Computed values

We ran HSE06 on AlPb2TaO6 (Pmm2) and found that its calculated largest Eg near the Fermi energy is 2.575 eV and its calculated HOMO-LUMO gap is 2.575 eV.
We ran PBEsol on magnesium copper oxide (MgCuO2) (P-4m2) and found that its B0 is 124 GPa.
When KNa4I4Cl (I4/m) is calculated with r2SCAN+rVV10 (remark: without LO-TO splitting), the highest-frequency Γ mode without LO–TO splitting is 168 cm⁻¹.
When Nb2CAs MAX phase (P63/mmc) is calculated with PBEsol (remark: without LO-TO splitting), the highest-frequency Γ mode without LO–TO splitting is 628 cm⁻¹.
We ran r2SCAN on LiMn5Au3 (Amm2) and found that its largest atomic magnetic moment is 4.04 Bohr magnetons, its μ_0M_s is 0.00 T, its Fermi-level spin polarization magnitude is 0.0 % and its energy of the lowest non-ferromagnetic order relative to the ferromagnetic state is -298 meV per magnetic atom.
When NaCo3O6 (Cmcm) is calculated with r2SCAN, the net spin moment is 0.00 Bohr magnetons per atom.
When niobium ruthenium arsenide (NbRuAs) (F-43m) (temperature: 300) is calculated with PBEsol, the largest principal value of the PBEsol BTE lattice thermal conductivity tensor at 300 K is 36.96 W/mK, the lattice thermal conductivity along the least conductive direction at 300 K (BTE, PBEsol) is 36.96 W/mK, the max/min anisotropy ratio of κ_lat at 300 K from Boltzmann transport calculations using the PBEsol functional is 1.00, the PBEsol-BTE mean phonon thermal conductivity at 300 K neglecting phonon-isotope scattering is 38.67 W/mK, the average phonon linewidth-to-frequency ratio at 300 K from the Boltzmann transport equation with PBEsol is 0.3 % and the ratio of off-diagonal to total phonon thermal conductivity at 300 K in a PBEsol BTE calculation is 0.0 %.
When the Pt-Pb compound PtPb4 (P4/nbm) is calculated with PET-OMat-S (machine-learned potential), the E_form is -0.14 eV atom⁻¹.
When KSbS2 (C2/c) is measured, the band gap is 1.67 eV (polycrystal, 300 K, database entry flagged as not calculated). When KSbS2 (P21/c) (start: r²SCAN) is calculated with G0W0 from r2SCAN, the lowest direct r2SCAN+G0W0 bandgap is 2.97 eV and the offset of the smallest direct gap above the band gap in G0W0 starting from r2SCAN is 0.00 eV.
When Ba3SnO3Te (P63mc) is calculated with HSE06, the calculated smallest direct gap is 2.47 eV.
When InPS4 (I-4) is calculated with r2SCAN, the min. optical phonon freq. at Γ (imag. as negative) is 84.75 cm⁻¹.
When the Lu-Rh-Sn compound LuRhSn (P-62m) is calculated with r2SCAN, the mass density is 10.93 g cm⁻³, the formation energy with respect to competing phases is -51 meV atom⁻¹, the cohesive energy of the solid is 5.23 eV atom⁻¹ and the N(EF) is 0.53 per eV per atom.
We ran PBEsol on Bi (Im-3m) and found that its D(E) averaged from about 0.4 eV below to about 0.4 eV above EF is 0.644 states/eV per atom and its structural energy difference relative to the R-3m form is 85.17 meV atom⁻¹.
In experiments on BN (hexagonal (layered), P63/mmc), the smallest direct gap is 6.42 eV (film, 300 K, photocurrent excitation spectroscopy). When BN (F-43m) (+3% biaxial strain in the (001) plane) is calculated with GW (G0W0 from PBE), the calculated lowest direct bandgap is 10.32 eV.
When Mg3SSe2 (P-6m2) is calculated with PET-OMat-S+D3(BJ) (machine-learned potential), the min. optical phonon freq. at Γ (imag. as negative) is -34.89 cm⁻¹.
When lithium carbide (LiC) (Cmcm) is calculated with PBEsol with the coupling to phonons, the Sommerfeld constant γ is 1.33 mJ/(mol K²).